Within DFT (LDA), AgBrCl [P21/m, monoclinic] is found to have a D(E) averaged from about 0.2 eV below to about 0.2 eV above EF of 0.702 states/eV per atom. AgCuIn [I4/mmm, tetragonal] was studied in PBEsol+D3(BJ), where its D(E) averaged from about 0.2 eV below to about 0.2 eV above EF equals 0.384 states/eV per atom. Within SCAN, RhGe2 [Fm-3m, cubic] (lattice parameters set to RhSn2 values) is found to have a D(E) averaged from about 0.2 eV below to about 0.2 eV above EF of 0.483 states/eV per atom and an average vF of 6.884 10⁵ m/s. LaFeO3 [R-3c] was studied in LDA+SOC, where its D(E) averaged from about 0.2 eV below to about 0.2 eV above EF equals 0.633 states/eV per atom, its largest atomic spin magnetic moment equals 2.311 μ_B and its maximum absolute site-resolved orbital moment m_orb equals 0.063 μ_B. Experimentally, LaFeO3 (Pnma) has an ordered moment of 4.6 μB (for Fe). Within DFT (LDA), FeAl4 [I4/m] is found to have a D(E) averaged from about 0.2 eV below to about 0.2 eV above EF of 0.509 states/eV per atom. GeSiC2(100) surface [Ama2, orthorhombic] (thickness t = 13.2 Å) was studied in DFT-PBEsol, where its D(E) averaged from about 0.2 eV below to about 0.2 eV above EF equals 0.241 states/eV per atom. TaTiGe2Si2 [C2/m, monoclinic] was studied in SOGGA, where its D(E) averaged from about 0.2 eV below to about 0.2 eV above EF equals 0.475 states/eV per atom. Within r²SCAN-L, Sc2AgSn [Fm-3m, cubic] (lattice parameters set to Y2AgSn values) is found to have a D(E) averaged from about 0.2 eV below to about 0.2 eV above EF of 1.259 states/eV per atom and an average vF of 1.784 10⁵ m/s. Pt8NiPd [P4/m, tetragonal] (+1.6% biaxial strain in (001), no Poisson relaxation) was studied in DFT-PBEsol, where its D(E) averaged from about 0.2 eV below to about 0.2 eV above EF equals 1.749 states/eV per atom, its near-EF spin polarization equals -17.59 %, its largest atomic spin magnetic moment equals 0.746 μ_B, its elastic strain energy equals 12.83 meV atom⁻¹ and its half-trace of the in-plane stress tensor (compression negative) equals 8.317 GPa. MgSnBi2 [P4/mmm, tetragonal] was studied in rSCAN, where its D(E) averaged from about 0.2 eV below to about 0.2 eV above EF equals 0.475 states/eV per atom and its average vF equals 8.894 10⁵ m/s. Within DFT (LDA), AlNb2B6 [P6/mmm, hexagonal] (lattice parameters set to MgNb2B6 values) is found to have a D(E) averaged from about 0.2 eV below to about 0.2 eV above EF of 0.245 states/eV per atom. Within hybrid DFT (HSE06), a (001) film of TaPd2 (about 12 Å thick) (remark: doubtful) is found to have a D(E) averaged from about 0.2 eV below to about 0.2 eV above EF of 0.434 states/eV per atom. Within DFT-PBEsol, MgCd2Hg2Se5 [C2/m, monoclinic] is found to have a D(E) averaged from about 0.2 eV below to about 0.2 eV above EF of 0.348 states/eV per atom. Ir4AuSn5 [P4/mmm] (on the lattice of Co4AuSn5) was studied in BEEF-vdW (remark: doubtful), where its D(E) averaged from about 0.2 eV below to about 0.2 eV above EF equals 0.639 states/eV per atom. Within optB86b-vdW, Ta3S2 [I4/mmm] is found to have a D(E) averaged from about 0.2 eV below to about 0.2 eV above EF of 0.455 states/eV per atom. Mn2AlB2 MAB phase [Cmmm] (+2.4% biaxial strain in the (001) plane) was studied in DFT (r2SCAN), where its D(E) averaged from about 0.2 eV below to about 0.2 eV above EF equals 0.367 states/eV per atom, its near-EF spin polarization equals 33.27 %, its largest atomic spin magnetic moment equals 0.615 μ_B, its elastic strain energy equals 17.37 meV atom⁻¹ and its half-trace of the in-plane stress tensor (compression negative) equals 11.99 GPa. In experiments on unstrained Mn2AlB2 (Cmmm), the ordered moment is 0.71 μB (for Mn, 1.6 K, neutron powder diffraction).